Simulation summary

r2SCAN predicts that CuAl2-type diiron boride has a lowest zone-center optical phonon frequency (negative if imaginary) of -145.0 1/cm. r2SCAN gives La3Zn22 (I41/amd) a DOS(EF) of 0.29 per eV per atom. HSE06 predicts that chalcopyrite CuGaS2 (I-42d) has a calculated minimum direct energy gap of 2.15 eV and a calculated electronic band gap Eg with SOC included of 2.14 eV. As measured, it has a band gap of 2.43 eV (chalcopyrite, 300 K) and a band gap of 2.4 eV (chalcopyrite). HSE06 predicts that Tl5AcS4 (C2/m) has a calculated minimum direct energy gap of 1.87 eV, a calculated electronic band gap Eg with SOC included of 0.88 eV and a calculated SOC-corrected minimum direct gap of 1.64 eV. r2SCAN predicts that SrRh2IrGa4 (R-3m) has an average Bader charge of Sr of 1.36 e, an average Bader charge of Rh of -0.84 e, an average Bader charge of Ir of -0.99 e and an average Bader charge of Ga of 0.33 e. r²SCAN+rVV10 predicts that C15H10BrFO (P-1) has an electron occupation of the 2p subshell per carbon atom of 2.8, an occupied C 2p band center relative to the valence band maximum of -4.79 eV, an electron occupation of the 1s subshell per hydrogen atom of 0.7, an occupied H 1s band center relative to the valence band maximum of -5.78 eV, an electron occupation of the 2p subshell per oxygen atom of 4.6 and an occupied O 2p band center relative to the valence band maximum of -2.95 eV. r2SCAN predicts that SrZnIn2 (Cmcm) has a first-neighbor distance r(Zn–In) of 2.83 Å and a first-neighbor distance r(Sr–Zn) of 3.35 Å. r2SCAN gives La4Y2SnSiC2 (I4/mmm) a volume per atom of 26.2 A^3/atom. r²SCAN with spin–orbit coupling predicts that Li4Ga3Si3O12Cl sodalite has a magnitude of the valence-band spin splitting of 0.00 meV and a conduction-band spin splitting of 0.00 meV. r²SCAN+U predicts that Na4FeO4 (sodium ferrate(IV)) (P-1) has a bulk modulus B0 of 58 GPa. r2SCAN predicts that CuScW2O8 (C2/c) has a formation energy from the elements of -2.43 eV per atom. SevenNet-l3i5+D3(BJ) (machine-learned potential) predicts that SrSiAs2O8 (C2/m) has a bulk modulus B0 of 74 GPa. PBEsol predicts that rock-salt ScS (Fm-3m) has a calculated density of 3.75 g cm⁻³, a decomposition energy (negative if stable) of 19 meV per atom and a density of states at the Fermi energy of 0.50 per eV per atom. Experimentally, it has a density of 3.66 g/cm³ (NaCl type, 298 K). r2SCAN predicts that In2GaAl3Sb6 (P31m) has a hole effective mass mh* harmonically averaged over directions of 0.144 mₑ. r²SCAN with HSE06's shift predicts that melt-quenched amorphous Se60Ge20Sb15S5 (remark: a learned potential made the glass) has a n (λ = 1550 nm) of 2.673. r2SCAN predicts that Hf2ON2 (I4/mmm) has a (s11 + s12) at T = 0 K of 4.35 1/TPa, an elastic compliance S13 at 0 K of -2.05 1/TPa and an elastic compliance S33 at 0 K of 5.57 1/TPa. r2SCAN gives ThCuPO (P4/nmm) an absorptance averaged over the solar spectrum in the opaque limit of 62 %, a VLT (10 nm film) of 30 %, a spectral width of the indefinite-permittivity range of 0.00 eV and a mean imaginary dielectric constant ε₂ due to interband transitions at wavelengths of 800 to 2500 nm of 3.7. r2SCAN gives SrCu2O2 (I41/amd) a bulk modulus B of 75.6 GPa. HSE06 with spin–orbit coupling predicts that SrYAuTe3 (P21/m) has a Seebeck coefficient along the most conductive principal axis at 600 K without doping of 205 μV K⁻¹, a Seebeck coefficient along the most conductive principal axis at 900 K without doping of 110 μV K⁻¹, a 600 K undoped thermopower along the axis of second-highest σ of -513 μV K⁻¹, a 900 K undoped thermopower along the axis of second-highest σ of -407 μV K⁻¹, an intrinsic Seebeck coefficient along the least conductive principal axis at 600 K of 40 μV K⁻¹ and an intrinsic Seebeck coefficient along the least conductive principal axis at 900 K of -7 μV K⁻¹. HSE06 gives CaMg2Ag2 (I4/mmm) a bulk modulus B0 of 43 GPa. r²SCAN+rVV10 with HSE06 band edges gives Se_Si in SiSe2 (silicon diselenide) (I4/mcm) (remark: further charges may be stable) a no. of unpaired electrons for defect charge 0 of 0.00, a no. of unpaired electrons for defect charge -1 of 1 and a no. of unpaired electrons for defect charge -2 of 0.00. r²SCAN+rVV10 predicts that In2AmTe4 (Cccm) has a magnetic moment per atom of 0.00 μB per atom. r2SCAN predicts that LiCr2PaO8 (I-4m2) has an average QTAIM atomic volume of Li of 3.7 Å³, an average QTAIM atomic volume of Cr of 7.5 Å³, an average QTAIM atomic volume of Pa of 15.0 Å³ and an average QTAIM atomic volume of O of 14.9 Å³. r2SCAN gives Ni2ZnP (Pnma) a magnetic moment per atom of 0.00 μB per atom. r2SCAN gives Ti2Au3Al (P2/m) a PDOS(EF) of titanium 3d orbitals per eV per atom of Ti of 0.90, a PDOS(EF) of gold 5d orbitals per eV per atom of Au of 0.092 and a PDOS(EF) of aluminum 3p orbitals per eV per atom of Al of 0.26. r2SCAN gives Sc4AuGa12 (Im-3m) a bulk modulus B0 of 90 GPa. r²SCAN-L predicts that MgLi2GeS4 (I-42m) (on the lattice of MgLi2SnS4) (remark: doubtful) has an electron effective mass m* of 0.67 mₑ. HSE06 predicts that Zr2Te4O11Br2 (P-1) has a calculated bandgap energy of 3.65 eV. r²SCAN+rVV10 gives melt-quenched amorphous In2O3-SnO2-SiO2 (30.7 mol% In2O3 and 28.8 mol% SiO2, balance SnO2) (remark: a learned potential made the glass; this method failed its lab check; its conductivities tend to be low) a κAF at 600 K of 0.762 W/(m K). HSE06 gives Ga on Ge's site next to Sn on Ge's site in diamond-cubic Ge (Fd-3m) a complex binding energy (energy cost of separating the pair) for Fermi level at the valence band maximum of -0.08 eV, a complex binding energy (energy cost of separating the pair) for Fermi level in the middle of the gap of -0.08 eV, a complex binding energy (energy cost of separating the pair) for Fermi level at the conduction band minimum of -0.08 eV and a complex binding energy (energy cost of separating the pair) for neutral defects of -0.08 eV. r2SCAN gives the (100) surface of Heusler Ni2MnSb (Fm-3m) (ending in half a plane of MnSb over 2 Ni) an outward relaxation of surface Sb atoms relative to the slab center of -0.08 Å and an outward relaxation of surface Mn atoms relative to the slab center of -0.20 Å. r2SCAN predicts that Pt2InGaSi2 (P-4m2) (1 + 1 superlattice) has a volume per atom of 17.7 A^3/atom.